DFT results

KFeF6 in R-3 by MS1 → volume 14.3 Å³/atom
HgGeS in Pmn21 by GGA-PBEsol → volume 23.0 Å³/atom
Y3Sc4S8 in C2/m by r²SCAN → volume 20.5 Å³/atom
Ca3Pt4Sn4 in I-43m by r²SCAN → volume 24.6 Å³/atom
TlCuGaF6 in C2 by r²SCAN → volume 16.1 Å³/atom
CuAl in Pm-3m, +2.4% biaxial strain in the (001) plane by PET-OMat-S (machine-learned potential) → volume 13.2 Å³/atom [expt.: unstrained CuAl (C2/m): volume 14.03 Å³/atom (diffraction)]
RbAgSrI4 in P21/m by r2SCAN+rVV10 → volume 40.2 Å³/atom
Cu0.5Mg0.5WO4 in P2/c, disordered solid solution by r²SCAN → volume 10.9 Å³/atom
Ti3Mo2Al in P4/mmm by GGA-PBEsol → volume 15.6 Å³/atom
Sc4Co3Ga16 in P4/mmm by r²SCAN → volume 15.9 Å³/atom
Ti11O14 in P-1 by r2SCAN+U → volume 10.5 Å³/atom
MgMnPt2 in Pmmm, at 3 GPa by GGA-PBEsol → volume 14.5 Å³/atom
Ni2PtAu in P4/mmm by r²SCAN → volume 13.6 Å³/atom
antifluorite sodium selenide by N12 → volume 25.8 Å³/atom [expt.: volume 26.31 Å³/atom (diffraction)]
C16H16N2O4S in P21 by r2SCAN+rVV10 → volume 9.7 Å³/atom
AgCo4 in I4/m, -3% biaxial strain in the (001) plane by GGA-PBEsol → volume 11.4 Å³/atom
ZrAuCu4 in F-43m, +1.6% biaxial strain in the (111) plane by mBEEF → volume 13.9 Å³/atom
TaS2 in R-3m by vdW-DF-cx → volume 19.0 Å³/atom [expt.: TaS2 (Fmm2): volume 35.06 Å³/atom (diffraction)]
Li3BaCrN3 in R-3 by r²SCAN → volume 12.4 Å³/atom
SrMn2N3 in Cmcm by PET-OMat-S (machine-learned potential) → volume 14.0 Å³/atom
Na2H4Te2O7 in P-1 by r²SCAN → volume 13.0 Å³/atom
W3Mn in Cmmm by r2SCAN+rVV10 → volume 15.0 Å³/atom
PN2Cl5 in P1 by rev-vdW-DF2 → volume 26.1 Å³/atom
CaAgBi2 in P4/nmm by r2SCAN+rVV10 → volume 26.7 Å³/atom